Computed values

crystal; space group; system; theory; remark; result; measured
melt-quenched amorphous Hf0.75Y0.2Si0.05O1.05N0.57; -; -; r²SCAN+rVV10; a learned potential made the glass; "dens. 8.592 g/cm3; elastic modulus (E) 146.140 GPa; average number of nearest neighbors per cation 5.943; average nearest-neighbor bond length 2.155 Å; formation energy per atom (E_form) -2.974 eV atom⁻¹"; -
junction between Ba0.5Pb0.5TiO3 and Sr0.5Ca0.5Zr0.25Sn0.75O3, (001) orientation, at the in-plane lattice constant of Ba0.5Pb0.5TiO3; -; -; a dielectric-dependent hybrid + SOC; -; "barrier height for holes going from Ba0.5Pb0.5TiO3 to Sr0.5Ca0.5Zr0.25Sn0.75O3 1.605 eV; calculated band gap of Ba0.5Pb0.5TiO3 2.553 eV; calculated band gap of Sr0.5Ca0.5Zr0.25Sn0.75O3 5.686 eV"; -
NpB2; P6/mmm; -; PBEsol+SOC; -; net magnetic moment μ 0.0 μB/atom; saturation moment per atom = 0.1 μB (AlB2 type, approximate, magnetization)
Ga2PbBr2Cl2; C2/m; -; r²SCAN+rVV10; -; atomic volume 30 Å³ per atom; -
RhNiF6; R-3; -; r²SCAN+U shifted to the HSE06 gap; -; "calculated excess of the optical onset over the energy gap 0.09 eV; direct absorption onset at α = 10 μm⁻¹ 2.28 eV; direct absorption coefficient at 589 nm 0.00 per μm; maximum theoretical PV efficiency for a 0.5-micrometer-thick absorber (direct absorption only) 9.8 %"; -
RuSi; Pnma; -; r2SCAN; -; "CIELAB lightness L* 73; a* value 0.00; CIE b* -1; colour coordinate C* (CIELAB) 1"; -
CuSc2As2; P63/mmc; -; r2SCAN; -; "elastic stiffness C11 200 GPa; elastic stiffness C12 87.9 GPa; elastic stiffness C13 59.5 GPa; elastic stiffness C33 131 GPa; elastic stiffness C44 63.6 GPa"; -
ScMnBa2S5; Cmc21; -; r²SCAN+rVV10; -; "conduction-band effective mass along c 1.9 mₑ; m_e*[100] 3.0 mₑ; electron mass parallel to the b-axis 4.9 mₑ"; -
SrO2; I4/m; -; r2SCAN; -; optical dielectric constant calculated with r2SCAN 2.49; -
CuIrLaCa; Amm2; -; r2SCAN; -; bulk resistivity times mean free path along the axis where the product is largest 33.0 ×10⁻¹⁶ Ω m²; -
Au6CaSr; Pm-3; -; r2SCAN; -; "free-carrier plasma energy without interband screening 5.47 eV; lowest plasmon excitation energy 10.24 eV; quasi-static Q_LSPR (−ε_1/ε_2) at 633 nm 0.05; solar absorptivity of the opaque material 43 %; luminous transmittance of a 10 nm thick film 39 %; absorptive part ε_2 of the interband dielectric function averaged from 800 to 2500 nm 19"; -
cubic gold(100)/tetragonal digallium pentatelluride (121); -; -; r²SCAN+rVV10 with HSE06 band edges; this method failed a lab check: a barrier's change between two metals on one substrate; "electron injection barrier 0.738 eV; hole injection barrier 0.758 eV"; -
GaPd2; C2/m; -; r2SCAN; -; ΔH_f -0.6 eV atom⁻¹; GaPd2 (Pnma): formation enthalpy = -193 kJ/mol (by high-temperature direct synthesis calorimetry)
double perovskite TaAlSr2O6; -; (311) slab, terminated by half a plane of Ta, with SrO3 beneath, from the bulk band edges; HSE06; -; valence band maximum below the vacuum level 6.6 eV; -
CoAg2IO6; R3; -; r²SCAN+U; -; bulk elastic modulus 118 GPa; -
Fe8SbAs2P; Imm2; -; r2SCAN; doubtful; "ω_max(Γ) of the simulation cell 317.0 1/cm; mixing enthalpy with respect to Imma Fe4SbAs and Imma Fe4AsP 28.99 meV per atom"; -
monoclinic Bi2In4S9(101) with a monoclinic arsenic telluride (100) overlayer; -; -; r²SCAN+rVV10; -; "work of separation 0.39 J/m^2; shortest film–substrate distance 3.35 Å; interface dipole potential 0.06 eV"; -
Ba5As2O2; Ima2; -; r²SCAN+rVV10 and r²SCAN; signs depend on the cell's orientation; "piezoelectric stress constant (e15) -0.13 C/m²; piezoelectric stress constant (e24) -0.12 C/m²; piezoelectric stress constant (e31) -0.52 C/m²; piezoelectric stress constant (e32) -0.19 C/m²; piezoelectric stress constant (e33) 0.74 C/m²"; -
melt-quenched amorphous Al0.25Hf0.125O0.625; -; Cr_Al, avg. over sites; HSE06; "this method missed its lab check; a learned potential made the glass; often inside a band"; "+1 → +2 charge transition level above the valence band top, atoms fixed in the relaxed structure of charge state +1 -0.37 eV; vertical charge transition level below the CBM, charge +1 to +2 6.11 eV; 0 → -1 charge transition level above the valence band top, atoms fixed in the relaxed structure of charge state 0 5.62 eV; vertical charge transition level below the CBM, charge 0 to -1 0.11 eV"; -
BiMnSe2Cl; C2/m; -; r²SCAN+rVV10; -; "avg. Bader vol. (Bi) 24.6 Å³; avg. Bader vol. (Mn) 12.2 Å³; avg. Bader vol. (Se) 28.6 Å³; avg. Bader vol. (Cl) 29.7 Å³"; -
TaPd6Zn; P4/mmm; -; r2SCAN; -; atomic volume 15 Å³ per atom; -
CuBr-IV; -; -; r²SCAN+rVV10; -; "Br quadrupolar coupling constant C_Q (absolute value) 83.4 MHz; highest Br NQR frequency 41.7 MHz"; -
Al4GeS4; Pa-3; -; r2SCAN; -; "B/G 1.27; compressional wave velocity 5.70 km/s; transverse elastic wave velocity v_t 3.53 km/s; average sound velocity 3.89 km/s; Debye temperature T_D 418 K; minimum lattice contribution to the thermal conductivity 0.92 W/m-K"; -
PdCuBiTe3; P212121; -; r²SCAN+rVV10; -; conduction-band effective mass 0.36 mₑ; -
BaAs2P; C2/m; -; HSE06 + SOC; -; "ratio of electrical conductivity to relaxation time along the highest-conductivity axis at 600 K without doping 0.0017 ×10¹⁸ per Ω m s; ratio of electrical conductivity to relaxation time along the highest-conductivity axis at 900 K without doping 0.053 ×10¹⁸ per Ω m s; relaxation-time-normalized conductivity at 600 K (undoped, second-highest principal value) 0.00061 ×10¹⁸ per Ω m s; relaxation-time-normalized conductivity at 900 K (undoped, second-highest principal value) 0.022 ×10¹⁸ per Ω m s; σ_3/τ (undoped, 600 K) 0.00045 ×10¹⁸ per Ω m s; σ_3/τ (undoped, 900 K) 0.015 ×10¹⁸ per Ω m s"; -
Sc2RuPt; P4/mmm; -; r2SCAN; -; "width of the photon-energy range with hyperbolic dispersion 0.00 eV; absorptive part ε_2 of the interband dielectric function averaged from 800 to 2500 nm 47"; -
RhBr3; C2/m; -; r²SCAN + SOC; The undoped crystal's own electrons and holes change the coefficient by 10 μV/K or more up to 10¹⁸ per cm³ at 900 K, and the second set's often at heavier doping and lower temperature too. Those values hang on the gap, and on giving electrons and holes the same relaxation time. r2SCAN usually makes a gap too narrow. HSE06 gives these bands a gap of 2.49 eV; "undoped Seebeck coefficient along the best-conducting direction at 900 K -449 μV/K; undoped Seebeck coefficient along the second-best conducting direction at 900 K 95 μV/K; intrinsic S at T = 900 K along the principal axis with the smallest σ -166 μV/K"; -
HgMgTe2; I-42d; -; r²SCAN+rVV10; -; "averaged Mg self-IFC 80 N/m; averaged Hg self-IFC 62 N/m; averaged Te self-IFC 99 N/m"; -
Sr3As2O8; R-3m; hole-type charge carriers; HSE06 + SOC; -; "thermoelectric power at 900 K and a carrier density of 1e+18 cm⁻³ 858 μV/K; thermoelectric power at 900 K and a carrier density of 1e+19 cm⁻³ 659 μV/K; thermoelectric power at 900 K and a carrier density of 1e+20 cm⁻³ 461 μV/K; thermoelectric power at 900 K and a carrier density of 1e+21 cm⁻³ 265 μV/K"; -
LaNiAs2; I-4m2; -; r2SCAN; -; "absorptive part of the interband relative permittivity at 0.5 eV 32; absorptive part of the interband relative permittivity at 0.75 eV 23; absorptive part of the interband relative permittivity at 1 eV 14; absorptive part of the interband relative permittivity at 1.25 eV 16; absorptive part of the interband relative permittivity at 1.5 eV 16; absorptive part of the interband relative permittivity at 2 eV 15"; -
LiYS2; P4/mmm; -; PBEsol; -; ΔH_f -1.8 eV atom⁻¹; -
SnGe3STeSe2; Aem2; -; r2SCAN; doubtful: the cells may differ in a second way, such as a distortion that only some of them made, so their differences needn't come from the stated change; calculated bandgap energy 0.0 eV; -